Values from experiment

| composition | unit cell volume [Å³], lab-measured |
|---|---|
| BaGe2As2 (P42mc, Z = 4, diffraction) | 525.2 |
| Fe3O4 (Pbcm, 28 atoms per cell, 293 K, diffraction) | 249.7 |
| C10H7NS (P-1, 38 atoms per cell, 100 K, diffraction) | 425.2 |
| MgPdF6 (R-3, hexagonal axes, 24 atoms per cell, diffraction) | 289.5 |
| GaMo3 (Pm-3n, 8 atoms per cell, 45 K, diffraction) | 120.4 |
| VNi2 (Immm, 6 atoms per cell, diffraction) | 69.39 |
| MgCuSb (F-43m, 12 atoms per cell) | 232.6 |
| Eu3Ti2O7 (Sr3Ti2O7 type, I4/mmm, Z = 2) | 308.3 |
| YInAu (Fe2P type, P-62m, 9 atoms per cell, sample contained a second phase, X-ray powder diffraction) | 199.9 |
| CdPSe3 (R-3, hexagonal axes, Z = 6, 295 K, powder X-ray diffraction) | 735.6 |
| BaNd2CoO5 (Immm, 18 atoms per cell) | 267.6 |
| C5H2NS2 (P21/c, 40 atoms per cell, 223 K, diffraction) | 567.5 |
| Ni2In (B82, P63/mmc, 6 atoms per cell) | 77.62 |
| LiGaCr4S8 (A-site ordered cubic spinel, F-43m, 56 atoms per cell, 300 K, synchrotron powder XRD) | 989.8 |
| VH4O2F3 (P21/c, 40 atoms per cell, 100 K, diffraction) | 380.2 |
| K2In2As3 (P21/c, Z = 8, diffraction) | 1608 |